Calculated properties

In in R-3m by DFT-r2SCAN → atomic volume 26.3 Å3/atom; vs observed: In (I4/mmm): volume = 26.14 Å³/atom (diffraction)
monoclinic CaHf(AsO₄)₂ in No. 12 by r2SCAN shifted to the HSE06 gap → direct absorption onset at α = 1 μm⁻¹ 6.40 eV, calculated E_onset − E_g 0.97 eV, direct absorption onset at α = 10 μm⁻¹ 6.99 eV, direct absorption coefficient at 589 nm 0.00 per μm, ideal solar cell efficiency for a 0.5 μm thick absorber with direct absorption only 0.0 %
tetragonal Ba₅Bi₃F in No. 140, evaluated at temperature T = 300 K by r2SCAN+rVV10 → lattice thermal conductivity along the a axis 0.49 W/(m K), κ_ph ∥ b 0.49 W/(m K), κ_L along c 0.44 W/(m K)
HfSnS3Te in P3m1 by SCAN+rVV10 → atomic volume 24.8 Å3/atom
cubic Sr₂RhZrO₆ in No. 225 by DFT-r2SCAN → Bader volume averaged over Sr sites 16.5 Å³, Bader volume averaged over Rh sites 10.3 Å³, Bader volume averaged over Zr sites 9.6 Å³, Bader volume averaged over O sites 12.9 Å³
L21 VCo₂Si by DFT (LDA) → net magnetic moment μ 0.47 Bohr magnetons per atom
monoclinic BaYNiO₄ in No. 14 by r2SCAN+U → theoretical density 5.58 g cm⁻³, energy relative to competing phases 143 meV atom⁻¹
orthorhombic Ba₂MgBiAs in No. 36, evaluated at temperature T = 300 K by r2SCAN+rVV10 → frequency at 50% cumulative lattice thermal conductivity 32 cm-1, frequency at 90% cumulative lattice thermal conductivity 81 cm-1
monoclinic CoNiPd in No. 12 by DFT-r2SCAN → elastic modulus c46 18.2 GPa
P2₁2₁2₁ BaGeO₃ (001) covered by I4/mcm CuAl₂ (110) by r2SCAN+rVV10 (remark: this method failed a lab check: work of separation) → work per unit area to separate the interface into two free surfaces 0.866 J/m^2
I4/mmm Sr₄As₂O (001)/Pca2₁ HfO₂ (100) heterointerface by r2SCAN+rVV10 with HSE06 band edges → valence-band edge of Sr₄As₂O above that of HfO₂ 3.38 eV, conduction-band edge of Sr₄As₂O above that of HfO₂ -0.92 eV
VₓNb₁₋ₓPt₂ (x = 0.75) in No. 71, randomly substituted solid solution by DFT-r2SCAN → mean absolute spin magnetic moment within V atomic spheres 1.07 Bohr magnetons
orthorhombic Nb₅Ge in No. 65 by DFT (LDA) → bulk elastic modulus 192 GPa
monoclinic Sn₄Se₃S₂ in No. 12 by r2SCAN+rVV10 → calculated bandgap 0.00 eV
tetragonal BaNb₇O₉ in No. 123 by DFT-r2SCAN → 450 nm reflectance 39 %, 550 nm reflectance 47 %, 633 nm reflectance 45 %, 650 nm reflectance 46 %
trigonal InSiO₃ in No. 162, carbon substituting for oxygen, under the most favorable growth conditions for the defect by r2SCAN with HSE06 band edges → formation energy with the Fermi level at midgap 5.54 eV
tetragonal zinc dibromide (ZnBr₂) in No. 142, lithium substituting for zinc, under the most favorable growth conditions for the defect by r2SCAN+rVV10 with HSE06 band edges (remark: further charges may be stable) → formation energy with the Fermi level at midgap 0.82 eV
hexagonal Ti₂Cr₂GaC₃ in No. 194, double counting: fixed, bands: pbesol, kelvin: 600 by PBEsol+DMFT at 600 K with a fixed double counting, paramagnetic → band gap of the paramagnetic state from DMFT 0.0 eV, DMFT mass enhancement 2.08, γ per formula unit (DMFT) 26.5 mJ/(mol K²), largest screened local moment along one axis from paramagnetic DMFT 1.02 Bohr magnetons, maximum DMFT instantaneous local moment √⟨m_z²⟩ 2.18 Bohr magnetons
tetragonal Rb₂IF in No. 129 by DFT-HSE06 → calculated bandgap 5.23 eV
rhombohedral Pd₂Te₃ in No. 166 by r2SCAN+rVV10 → bulk elastic modulus 79 GPa
trigonal BGa₃Al₄N₈ in No. 156 by DFT-r2SCAN → electron effective mass m* 0.28 m_e
Os(0001) on Si-ended La2SiO5(010) (X1 oxyorthosilicate structure) by r2SCAN+rVV10 (remark: this method failed a lab check: a work of adhesion's change between two substrates) → reversible work per unit area to separate the interface into two free surfaces 1.14 J/m^2, adhesion work (no more than twice the surface energy of the metal) 1.14 J/m^2, wetting angle θ 134 degrees
hexagonal Hf₄AuGeN₂ in No. 187, (112̄0) facet, 6.4 Å slab by MACE-MPA-0 (machine-learned potential) → surface energy per unit area 1.52 J/m^2
Pt (111) on a TiSi-terminated Ti₅Si₃ (101̄1) substrate by r2SCAN+rVV10 → interfacial distance -1.06 angstrom